Simulation summary

Ti2AlN in P63/mmc / r2SCAN+DMFT at 600 K with a fixed double counting, paramagnetic / paramagnet's gap by DMFT: 0.0 eV / mass enhancement by DMFT: 1.15 / electronic heat capacity coefficient γ by DMFT, per formula unit: 4.8 mJ/(mol K²) / largest instantaneous local moment along one axis by DMFT: 1.54 μB / paramagnet's largest lasting local moment along one axis by DMFT: 0.08 μB [lab value: band gap = 0 eV (MAX phase, a metal, no gap), Sommerfeld coefficient = 5.92 mJ/(mol K²) (MAX phase, low-temperature heat capacity)]
C15 Co2Lu / PBEsol+DMFT at 600 K with a fixed double counting, paramagnetic / paramagnet's gap by DMFT: 0.0 eV / mass enhancement by DMFT: 1.60 / electronic heat capacity coefficient γ by DMFT, per formula unit: 12.1 mJ/(mol K²) / largest instantaneous local moment along one axis by DMFT: 1.50 μB / paramagnet's largest lasting local moment along one axis by DMFT: 0.37 μB [lab value: band gap = 0 eV (a metal, no gap), Sommerfeld coefficient = 26.55 mJ/(mol K²) (zero field, at 0 K, low-temperature heat capacity)]
YCo9Si4 in I4/mcm / PBEsol+DMFT at 600 K with a fixed double counting, paramagnetic / paramagnet's gap by DMFT: 0.0 eV / mass enhancement by DMFT: 1.69 / electronic heat capacity coefficient γ by DMFT, per formula unit: 87.2 mJ/(mol K²) / largest instantaneous local moment along one axis by DMFT: 1.49 μB / paramagnet's largest lasting local moment along one axis by DMFT: 0.46 μB [lab value: band gap = 0 eV (a metal, no gap), Sommerfeld coefficient = 200 mJ/(mol K²) (roughly, from the specific heat, on a polycrystal)]
PtNi in I4_1/amd, double counting: fixed, bands: r2scan, kelvin: 600 / r2SCAN+DMFT at 600 K with a fixed double counting, paramagnetic / paramagnet's gap by DMFT: 0.0 eV / mass enhancement by DMFT: 1.50 / electronic heat capacity coefficient γ by DMFT, per formula unit: 13.8 mJ/(mol K²) / paramagnet's largest lasting local moment along one axis by DMFT: 0.28 μB / largest instantaneous local moment along one axis by DMFT: 1.04 μB [lab value: Pt0.5Ni0.5 (alloy, disordered fcc, Fm-3m): band gap = 0 eV (a metal, no gap), Sommerfeld coefficient = 12.81 mJ/(mol K²) (polycrystal, disordered, low-temperature specific heat)]